DFT-r2SCAN gives hexagonal Ti5Si3 a magnetic moment of 0.00 Bohr magnetons per atom.

r2SCAN+rVV10 predicts that TlNaB2S6 [P1, triclinic] has a ρ_calc of 3.62 g/cm^3, an energy above the convex hull of competing phases of 14 meV/atom and a cohesive energy per atom of 4.04 eV per atom.

DFT-HSE06 gives ZnSeO3 [Pnma, orthorhombic] a theoretical direct gap E_g^dir of 5.36 eV, a ρ_calc of 5.51 g/cm^3 and an energy above the convex hull of competing phases of 71 meV/atom. Experimentally, ZnSeO3 (α) has a density of 3.94 g/cm³.

DFT-r2SCAN predicts that HfTiB4 [P6/mmm] has a ρ_calc of 8.11 g/cm^3, an energy above the convex hull of competing phases of 12 meV/atom, a cohesive energy per atom of 7.05 eV per atom and a density of states at the Fermi level of 0.11 per eV per atom.

DFT-PBEsol predicts that Ni3Si [Pm-3m, cubic] has a K_0 of 239 GPa.

r2SCAN+U gives wurtzite MnO a potential well depth ΔE of the polar state of 14.5 meV/atom and a polarization switching barrier of 30.2 meV/atom.

DFT-r2SCAN predicts that NiLaGeN [P4/nmm, tetragonal] (remark: the magnetic order is undecided) has a site magnetic moment (max.) of 0.35 μ_B, a saturation magnetic polarisation J_s of 0.00 T, a modulus of the electron spin polarization P(E_F) of 0.0 % and an E(lowest non-FM order) − E(FM) of -3 meV per magnetic atom.

r2SCAN+rVV10 predicts that Yb2O3 [Pmma, orthorhombic] has a ρ_calc of 9.35 g/cm^3, an energy above the convex hull of competing phases of 104 meV/atom and a cohesive energy per atom of 6.04 eV per atom. Measurements on Yb2O3 (Ia-3) find a density of 9170 kg/m³, or 9.17 g/cm³.

r2SCAN+U predicts that LiCaCrF6 [P-31c] has a ρ_calc of 3.23 g/cm^3 and an energy above the convex hull of competing phases of -21 meV/atom.

DFT-r2SCAN gives KVSb [P4/nmm] (remark: the magnetic order is undecided) a site magnetic moment (max.) of 2.68 μ_B, a saturation magnetic polarisation J_s of 0.39 T, a modulus of the electron spin polarization P(E_F) of 100 % and an E(lowest non-FM order) − E(FM) of 1 meV per magnetic atom.

PBEsol+DMFT at 600 K with a fixed double counting gives AlFe2B2 [Cmmm, orthorhombic] a percentage of magnetic-ion-derived states at the poorer edge of the DMFT gap E_g, reported as 0 if E_g is zero or set by a wide band of 0.0 %.

DFT-HSE06 predicts that SBr7B [Pc, monoclinic] has a theoretical direct gap E_g^dir of 2.62 eV.

DFT-r2SCAN gives Co2RbO6 [Fd-3m, cubic] a V/N of 12.0 A^3/atom.

DFT-PBEsol predicts that alpha-Ti [P6_3/mmc, hexagonal] has a unit cell dimension a of 2.902 angstrom, a lattice constant c of 4.586 angstrom, a ρ_calc of 4.753 g/cm^3 and a nearest-neighbor distance averaged over all atoms of 2.840 angstrom. When Ti (P63/mmc) is measured, a = 2.95, c = 4.683 Å (293 K) and the density is 4.5 g/cm³ (α, hexagonal).

r2SCAN+rVV10 gives PbPtTe [Pca21] a shear modulus of 45 GPa and an E-modulus of 118 GPa.

PET-MAD-S 1.6 (machine-learned potential) gives antifluorite Li2S [Fm-3m, cubic] (biaxial ε_∥ = +1.5%, (110) plane) a lowest Γ-point phonon frequency excluding acoustic modes (imaginary reported as negative) of 304.2 1/cm.

DFT-PBEsol gives BaSr3Te4 [Pm-3m] a K_0 of 35 GPa.

DFT-PBEsol predicts that CaLiC2N [C2/m, monoclinic] has a ρ_calc of 2.29 g/cm^3.

PET-OMat-S (machine-learned potential) gives TiBr2 [Fm-3m, cubic] a lowest Γ-point phonon frequency excluding acoustic modes (imaginary reported as negative) of 152.3 1/cm.

DFT-r2SCAN predicts that V2O5 [I2_13, cubic] has a theoretical bandgap of 3.42 eV. In experiments on V2O5 (orthorhombic, Pmmn), the optical gap is 2.2 eV (single crystal, optical absorption edge).

r2SCAN+rVV10 gives SrLiP [Pnma, orthorhombic] a lowest optical phonon frequency at Γ of 85 1/cm and a highest zone-centre phonon wavenumber with the longitudinal-optical (LO) correction of 410 1/cm.

rev-vdW-DF2 predicts that GeBi2Te4 [R-3m, rhombohedral] (+2% (0001) biaxial strain, out-of-plane dimension fixed) has a theoretical bandgap of 0.49 eV. Measurements on unstrained GeBi2Te4 (R-3m) find a band gap of 0.2 eV (0 K).

r2SCANh predicts that Pb2AlSbO6 [Fm-3m] has a theoretical direct gap E_g^dir of 3.99 eV, a ρ_calc of 9.19 g/cm^3 and an energy above the convex hull of competing phases of 81 meV/atom.

DFT-r2SCAN predicts that InAgTb [P6_3/mmc, hexagonal] has a ρ_calc of 9.01 g/cm^3 and a density of states at the Fermi level of 0.642 per eV per atom.

DFT-r2SCAN predicts that PbCa2SrO [Pmma, orthorhombic] has a K_0 of 54 GPa.

r2SCAN+rVV10 gives CsPCl6 [R-3m, rhombohedral] a formation energy from the elements of -1.18 eV per atom.

MACE-MPA-0 (machine-learned potential) gives hcp Lu (biaxial ε_∥ = +2%, (0001) plane) a lowest Γ-point phonon frequency excluding acoustic modes (imaginary reported as negative) of 54.37 1/cm.

DFT-r2SCAN predicts that Lu2O3 [R-3c, rhombohedral] (temperature: 300) has a phonon thermal conductivity κ_ph in the direction where it is highest, from the Boltzmann equation with r2SCAN at room temperature of 15.38 W/m·K, a r2SCAN BTE phonon thermal conductivity κ_ph in the direction of poorest heat conduction at room temperature of 14.67 W/m·K, a ratio of κ_L in the most conductive direction to that in the least conductive at room temperature (Boltzmann transport, r²SCAN) of 1.05, an average LTC at room temperature excluding isotope scattering, from r2SCAN Boltzmann transport calculations of 15.14 W/m·K, a mode-averaged phonon linewidth normalized by frequency at room temperature with the r2SCAN meta-GGA of 1.7 % and an off-diagonal share of the lattice thermal conductivity at room temperature from r2SCAN Boltzmann transport of 2 %.

MACE-MPA-0 (machine-learned potential) predicts that 4H-Ag [P6_3/mmc, hexagonal] (under 2.5 GPa) has a V/N of 17.5 A^3/atom. In experiments on Ag (P63/mmc) at ambient pressure, the volume is 18.04 Å³/atom (diffraction).

DFT-r2SCAN predicts that RhCa2H7 [R-3m, rhombohedral] has a magnetic moment of 0.00 Bohr magnetons per atom.

DFT-PBE predicts that LiB4N4 [P-6m2, hexagonal] has a ρ_calc of 2.22 g/cm^3, an energy above the convex hull of competing phases of 165 meV/atom, a cohesive energy per atom of 6.26 eV per atom and a density of states at the Fermi level of 0.15 per eV per atom.

DFT-r2SCAN predicts that Pt3Tl2P [P6/mmm] has a ρ_calc of 13.67 g/cm^3, an energy above the convex hull of competing phases of 90 meV/atom, a cohesive energy per atom of 4.35 eV per atom and a density of states at the Fermi level of 0.19 per eV per atom.